Simulation summary

Compound	Space group	Case	Functional	Remark	Theoretical band gap [eV]	experimental value
ScPO4	P63mc	-	HSE06	-	6.7	ScPO4 (I41/amd): band gap 7.2 eV
W6RhNi	Pm-3	-	LDA	-	0.0	-
Cu9Ca2Sr	R-3m, No. 166	-	PBEsol	-	0.0	-
BaPF6Cl	R3m, No. 160	-	HSE06	-	7.0	-
MgAg2SiO4	I-4, No. 82	at 4 GPa	SCAN	-	1.1	-
C2H6CsF2Ga	C2/c, No. 15	-	HSE06	-	6.1	-
Cd2SrRb2Te4	C2/m, No. 12	-	HSE06	-	2.2	-
PtRb2H4	I4/mmm, No. 139	-	MS2	-	2.7	-
ZnHoCsTe3	Cmcm, No. 63	-	PBE0	4f levels left out	2.8	band gap 2.12 eV (orthorhombic, approximate)
Sc2Si2O7	P43212	-	HSE06	-	6.5	-
ScNaTe2	R-3m, No. 166	-	HSE06	-	1.4	band gap 1.2 eV (powder, optical absorption)
In4Ni4Co4Zr3Hf	P-43m, No. 215	-	LDA	-	0.0	-
Al3InP2Sb2	P-4m2, No. 115	-	HSE06	-	1.7	-
Cd2SeTe	Pmn2_1, No. 31	-	MN12-SX	-	1.2	-
C9H15NO8	P2_1, No. 4	-	HSE06	-	4.3	-
Be2Li3NaTeS3	Cm, No. 8	-	HSE06	-	4.0	-
K3BSe3	C2/c, No. 15	-	HSE06	-	3.1	-
BeLi2SiO4	C222_1, No. 20	-	HSE06	-	7.7	-
Zn2CaSrTe2O10	C2, No. 5	-	evGW@r2SCAN	-	5.1	-
PtSi2P4	P2/m	-	r2SCAN+rVV10	-	0.8	-
Pr4TlK3Te8	R-3m, No. 166	-	HSE06	4f levels left out	1.7	-
Au2SrBaS2F2	P4mm, No. 99	-	RS-DDH	-	1.4	-
VLiKF6	C2, No. 5	-	HSE06	-	3.4	-
VCsBr6	C2/m, No. 12	-	rev-vdW-DF2	-	0.2	-
V2BaO2F8	P-1, No. 2	-	GW (G₀W₀@r2SCAN)	-	6.7	-
TaNb2	Cmmm	-	PBEsol	-	0.0	-
InTl2CsF6	R-3m, No. 166	-	HSE06	-	5.6	-
Al4Au3RuLa2	P-4m2, No. 115	-	r²SCAN	-	0.0	-
Bi2O2.25S0.75	P2_1/c, No. 14	configurationally random alloy	HSE06	The cell didn't keep the structure that is given, since its atoms moved up to 1.2 Å from their sites, so its values are those of a distorted form	2.4	-
C8H10N4NiO6	P2_1/c, No. 14	-	HSE06	-	5.1	-
PtC10N2H8Br2Cl2	P-1	-	HSE06	-	3.3	-
ZrPdSi	P-62m	(10-10) surface, 22.8 Å film	r2SCAN+SOC	-	0.0	-